Computed values

C₁₁H₂₀N₂Te₃ in #1 by optPBE-vdW -> computed band gap 1.07 eV
Li3Mg2NbO6 in Fddd by HSE06 hybrid DFT -> computed band gap 5.26 eV
chalcopyrite MgSiAs2 in I-42d, +1.8% shear strain between [001] and [100] by DD-RSH-CAM -> computed band gap 1.84 eV [observed: unstrained MgSiAs2 (I-42d): band gap = 1.83 eV]
PrFeSi in #129 by PBEsol+SOC -> computed band gap 0.00 eV
Fr₂VCl₅F in #107 by HSE06 hybrid DFT -> computed band gap 2.80 eV
Ga₄GeAs₂Se in #121 by evGW@r²SCAN -> computed band gap 1.57 eV
GeSb₂Te₄, 2D sheet, uniaxially strained by +2% along a shortest lattice vector by DFT-LDA -> computed band gap 0.21 eV
Sr₃In₄O₉ in #155 by HSE06 hybrid DFT -> computed band gap 3.04 eV
Ti₃Co₂RuSi₃ in #38 by SCAN -> computed band gap 0.00 eV
ZnZrTa in #67, keeping the MgZrTa lattice by HSE06 hybrid DFT -> computed band gap 0.00 eV
half-Heusler ErNiSb, under biaxial strain of +2% in the (110) plane, other dimensions fixed by HSE12s -> computed band gap 0.00 eV
La6Al2GeS14 in P3 by r2SCAN meta-GGA -> computed band gap 2.42 eV
ScGe2InTe5 in P3m1 by optPBE-vdW -> computed band gap 0.00 eV
ordered W₀.₅Mo₀.₅S₂ in #6 by HSE06+D3 -> computed band gap 1.27 eV [observed: W0.5Mo0.5S2 (alloy, P63/mmc): band gap = 1.4 eV (photoluminescence at ambient conditions)]
MgZn2SeTe2 in P3m1 by HSE06 hybrid DFT -> computed band gap 1.70 eV
Lu3CuO6 in P-1 by r2SCAN meta-GGA -> computed band gap 0.56 eV